## alpha-Mg3Sb2
r2SCAN+rVV10 results
dν/dP of the highest-wavenumber mode: 5.2 cm-1/GPa
γi of the highest-frequency mode: 0.98
lowest Grüneisen parameter among modes from 50 cm-1 upward: 0.98
volumetric elastic modulus: 47 GPa
measured: bulk modulus = 36.4 GPa (resonant ultrasound spectroscopy)

## Au2Nb (P6/mmm, no. 191)
r2SCAN results
dν/dP of the highest-wavenumber mode: 2.0 cm-1/GPa
γi of the highest-frequency mode: 2.28
lowest Grüneisen parameter among modes from 50 cm-1 upward: 0.6
volumetric elastic modulus: 196 GPa

## Ba2SiTe4 (P21/m, no. 11)
r2SCAN+rVV10 results
dν/dP of the highest-wavenumber mode: 5.2 cm-1/GPa
γi of the highest-frequency mode: 0.37
lowest Grüneisen parameter among modes from 50 cm-1 upward: 0.2
volumetric elastic modulus: 26 GPa

## orthorhombic PdS2
r2SCAN+rVV10 results
dν/dP of the highest-wavenumber mode: 3.1 cm-1/GPa
γi of the highest-frequency mode: 0.23
lowest Grüneisen parameter among modes from 50 cm-1 upward: -1.1
volumetric elastic modulus: 35 GPa

## cubic Laves phase Al2La
r2SCAN results
dν/dP of the highest-wavenumber mode: 8.7 cm-1/GPa
γi of the highest-frequency mode: 1.95
lowest Grüneisen parameter among modes from 50 cm-1 upward: 1.0
volumetric elastic modulus: 70 GPa
measured: bulk modulus = 69 GPa

## Heusler InAg2Dy
r2SCAN results
dν/dP of the highest-wavenumber mode: 2.9 cm-1/GPa
γi of the highest-frequency mode: 2.00
lowest Grüneisen parameter among modes from 50 cm-1 upward: 2.0
volumetric elastic modulus: 87 GPa